- Ta-Nb-W compound Ta5Nb4W (P4/mmm): DFT-r2SCAN stiffness coefficient c11 282 GPa, stiffness coefficient c12 161 GPa, stiffness coefficient c13 156 GPa, stiffness coefficient c33 278 GPa, stiffness coefficient c44 48.4 GPa, stiffness coefficient c66 41.9 GPa
- thallium calcium uranium selenide Tl2Ca2USe6 (C2/m): r2SCAN with spin–orbit coupling VB spin splitting 0.00 meV, linear-in-k valence-band spin-splitting parameter 0.00 eV Å, conduction-band spin splitting 0.00 meV, spin-splitting parameter α of the conduction band 0.00 eV Å
- Y4S5Te (C2/m): DFT-r2SCAN atomic volume 28 Å³/atom
- TlLaSiSe4 (P21): r2SCAN+rVV10 electron effective mass m_n* (density of states) 1.1 m0, effective density of states for electrons at room temperature 2.9e+19 per cm³, gap to the next-higher conduction band 0.34 eV, effective mass (holes) 0.91 m0, density-of-states mass m_d* for holes 2.9 m0, effective valence band density of states (300 K) 1.2e+20 per cm³
- cesium hexafluoroantimonate (R-3), Si_{Sb}: r2SCAN with HSE06 band edges number of unpaired electrons in the +1 charge state 0.00, number of unpaired electrons in the 0 charge state 1, number of unpaired electrons in the -1 charge state 0.00
- SrMoN3 (P1), S on N's site, site 1a at 0.55 0.87 0.65, in equilibrium with the phases into which the crystal would decompose: r2SCAN with HSE06 band edges (remark: further charges may be stable) midgap formation energy 1.97 eV
- Th2CAs (R-3m): r2SCAN+rVV10 shear modulus 69 GPa, Young's modulus 175 GPa
- rubidium yttrium hafnium selenide Rb2Y2HfSe6 (C2/m): r2SCAN+rVV10 shifted to the HSE06 gap refractive index n for 589 nm light polarised normal to (001) 2.34, index of refraction along a at a wavelength of 589 nm 2.60, refractive index n_b at 589 nm 2.61
- CoCl2 (I-43m): r2SCAN+U+rVV10 E_hull 107 meV per atom, theoretical density 2.25 g cm⁻³; vs expt.: CoCl2 (R-3m): density = 3.367 g/cm³ (298 K)
- InTeSe3 (P2_1/m): r2SCAN+rVV10 theoretical density 5.72 g cm⁻³
- bismuth magnesium oxide Bi4MgO8 (P-1), electrons: r2SCAN with spin–orbit coupling (remark: The undoped crystal's own electrons and holes change the coefficient by 10 μV/K or more up to 10¹⁸ per cm³ at 900 K, and the second set's often at heavier doping and lower temperature too. Those values hang on the gap, and on giving electrons and holes the same relaxation time. r2SCAN usually makes a gap too narrow. HSE06 gives these bands a gap of 1.68 eV) Seebeck coefficient (1e+18 cm⁻³ doping, 600 K) -629 uV/K, Seebeck coefficient (1e+19 cm⁻³ doping, 600 K) -431 uV/K, Seebeck coefficient (1e+20 cm⁻³ doping, 600 K) -238 uV/K, Seebeck coefficient (1e+21 cm⁻³ doping, 600 K) -79 uV/K
- thallium ruthenium fluoride TlRuF6 (R-3m): DFT-r2SCAN E_hull 0.0 meV per atom, energy of cohesion 3.79 eV atom⁻¹, theoretical density 5.41 g cm⁻³, E_form (SOC) -2.055 eV atom⁻¹
- I-42d AgAlSe2(101) on F-43m NbRuSb(100): r2SCAN+rVV10 with HSE06 band edges ΔE_v (AgAlSe2 relative to NbRuSb) -0.69 eV, ΔE_c (AgAlSe2 relative to NbRuSb) 0.63 eV
- copper germanium telluride (010) on top of zinc diphosphide (001): r2SCAN+rVV10 (remark: this method failed a lab check: work of separation) work of separation (WoS) 0.57 J/m^2
- alpha-nitrogen (N): r2SCAN+D4 computed band gap E_g 8.1 eV; vs expt.: N2 (Pa-3): optical gap = 8.5 eV (film, 6 K, VUV absorption)
- Zr2GeSiTe2 (P-4m2): r2SCAN+rVV10 per-atom electron population of the occupied Te(5s) states 1.7, band center ε_5s − E_F of occupied Te states -11.58 eV, per-atom electron population of the occupied Te(5p) states 4.4, band center ε_5p − E_F of occupied Te states -3.18 eV